First-principles data

- orthorhombic BaMg2Pt (space group Cmcm, orthorhombic): r2SCAN meta-GGA elastic constant (C44) 19.6 GPa, elastic constant (C55) 29.6 GPa, elastic constant (C66) 21.8 GPa
- trigonal TlInRuH6 (space group P312, trigonal): MACE-MPA-0 (machine-learned potential) lowest optical phonon at the zone centre (negative if imaginary) 42.67 cm⁻¹
- orthorhombic Mg5TiPd6 (space group Cmmm, orthorhombic): r2SCAN meta-GGA colour CIELAB (L*) 83, colour CIELAB (a*) 3, colour CIELAB (b*) 5, colour CIELAB (C*) 6
- cubic AgRh5S8 (space group F-43m, cubic): r2SCAN meta-GGA (remark: metallic, and in good metals electrons carry most of the heat) bulk over shear modulus 4.23, longitudinal sound speed 5.12 km/s, transverse sound speed 2.17 km/s, mean sound speed 2.45 km/s, Debye temperature 280 K, minimum lattice thermal conductivity 0.77 W/(m K)
- cubic Fe3Al2Si3O12 (space group Ia-3d, cubic): DFT (PBE) volume 9.8 Å³/atom [measured: volume = 9.54 Å³/atom (100 K, diffraction)]
- LuNi4B (space group P6/mmm), dilute Y solute: r2SCAN meta-GGA (remark: it replaces Lu; with a chemical potential of -1.89 eV for the replaced atom) heat of solution from its element -1.86 eV
- orthorhombic Sr2InAlSe5 (space group Cmc21, orthorhombic): r2SCAN+rVV10 mean Bader basin volume (Sr) 19.3 Å³, mean Bader basin volume (In) 17.3 Å³, mean Bader basin volume (Al) 6.2 Å³, mean Bader basin volume (Se) 34.6 Å³
- triclinic V3Se4 (space group P-1, triclinic), +1.5% strain applied along the [001] axis: r2SCAN meta-GGA (remark: doubtful: it relaxed to a cell whose proportions differ from the given one's by over 8%) volume 19.7 Å³/atom [measured: unstrained V3Se4 (C2/m): volume = 18.24 Å³/atom (diffraction)]
- hexagonal HfZr6Bi2 (space group P-62m, hexagonal): r2SCAN meta-GGA volume 23.8 Å³/atom
- orthorhombic Ti2PdAu2 (space group Cmcm, orthorhombic): r2SCAN meta-GGA plasma frequency 2.88 eV, rms Fermi velocity 3.18 ×10⁵ m/s, resistivity times mean free path 20.2 ×10⁻¹⁶ Ω m², lowest plasma frequency 2.77 eV, highest plasma frequency 2.95 eV, resistivity times mean free path along best axis 17.1 ×10⁻¹⁶ Ω m²
- monoclinic SrVF5 (space group C2/c, monoclinic): r2SCAN+U elastic constant (C44) 32.9 GPa, elastic constant (C55) 50.1 GPa, elastic constant (C66) 15.3 GPa, elastic constant (C15) 51.8 GPa, elastic constant (C25) -18.4 GPa, elastic constant (C35) -24.3 GPa
- T-YTaO4 (space group I41/a, tetragonal): r2SCAN meta-GGA electronic permittivity 4.23, ionic permittivity 14.8, refractive index 2.06, birefringence 0.048, reflectance below the gap 0.119, electronic polarisability 9.16 Å³ per formula unit